{"compound": "PtCu2Al6", "space_group": "Immm", "method": "r²SCAN", "daylight through a 10 nm film [%]": 60, "width of hyperbolic range [eV]": 0.00, "mean interband ε2 from 800 to 2500 nm": 22}
{"compound": "HfIrIn", "space_group": "P-62m", "method": "r²SCAN", "magnetisation [T]": 0.015, "spin polarisation at Fermi level [%]": 40}
{"compound": "ZrPd", "space_group": "P4/nmm", "method": "r²SCAN", "density [g/cm³]": 8.775, "mean distance to the nearest neighbour [Å]": 2.773, "lattice constant a [Å]": 3.445, "lattice constant c [Å]": 6.305, "mean distance from the Zr site to its 14 nearest neighbours [Å]": 3.133}
{"compound": "Y3Ni8In", "space_group": "R3m", "method": "r²SCAN", "electrons per atom (filled shells, In 5p)": 2.3, "band centre from the Fermi level (filled shells, In 5p) [eV]": -3.55}
{"compound": "K2SrPuO4", "space_group": "P2/m", "method": "r²SCAN+U", "mean Bader basin volume (K) [Å³]": 19.6, "mean Bader basin volume (Sr) [Å³]": 16.9, "mean Bader basin volume (Pu) [Å³]": 17.0, "mean Bader basin volume (O) [Å³]": 16.6}
{"compound": "Cr5O12", "space_group": "P2_1/c", "system": "temperature: 300", "method": "r²SCAN+U", "share of the heat-carrying phonons' scattering that is by four-phonon collisions at 300 K by the Boltzmann equation in r2SCAN+U [%]": 25.0, "free path beyond which half of the heat is carried at 300 K by the Boltzmann equation in r2SCAN+U [nm]": 4.2}
{"compound": "Nb6AuIn", "space_group": "P4/mmm", "method": "r²SCAN", "bulk modulus [GPa]": 176}
{"compound": "Sc2Zr2O7", "space_group": "C2/m", "method": "r²SCAN", "electron Frohlich coupling": 3.79, "electron polaron binding [meV]": 203, "electron polaron mass [m_e]": 2.1, "mean longitudinal polar phonon [meV]": 51}
{"compound": "Na3Si17", "space_group": "Fd-3m", "method": "r²SCANh", "volume [Å³ per atom]": 19.8}
{"compound": "Cs2AgRhF6", "space_group": "Fm-3m", "method": "WC", "formation energy [eV per atom]": -2.23}
{"compound": "ferroelectric lithium tantalate", "method": "HSE06", "volume [Å³ per atom]": 10.5, "lab value": "volume = 10.57 Å³/atom (293 K, diffraction)"}
{"compound": "Ta9Nb2", "space_group": "C2/m", "method": "r²SCAN", "shear modulus [GPa]": 60.6, "Young's modulus [GPa]": 165, "Poisson ratio": 0.36, "density [g/cm³]": 15.2, "hydrostatic bulk modulus [GPa]": 197, "universal anisotropy index": 0.03}
{"compound": "Nd6Si4S17", "space_group": "P-1", "method": "r²SCAN", "elastic constant (C44) [GPa]": 24.2, "elastic constant (C55) [GPa]": 15.4, "elastic constant (C66) [GPa]": 24.9, "elastic constant (C14) [GPa]": -3.9, "elastic constant (C15) [GPa]": 6.8, "elastic constant (C16) [GPa]": -2.3}
{"compound": "Ag2CdSiSe3Te", "space_group": "Cm", "system": "-1.5% equibiaxial strain in (100)", "method": "MS2", "theoretical band gap [eV]": 0.58}
{"compound": "Al2NP", "space_group": "Pmc21", "system": "-3% uniaxial strain along [010]", "method": "r²SCAN", "lattice constant a [Å]": 3.501, "lattice constant b [Å]": 5.859, "lattice constant c [Å]": 5.653, "density [g/cm³]": 2.834, "mean distance to the nearest neighbour [Å]": 2.017, "shortest distance from N to its first shell of neighbours [Å]": 1.902}
{"compound": "Ba6RhPtAu2", "space_group": "R3", "method": "r²SCAN", "remark": "metallic, and in good metals electrons carry most of the heat", "bulk over shear modulus": 2.71, "longitudinal sound speed [km/s]": 2.46, "transverse sound speed [km/s]": 1.22, "mean sound speed [km/s]": 1.37, "Debye temperature [K]": 119, "minimum lattice thermal conductivity [W/(m K)]": 0.23}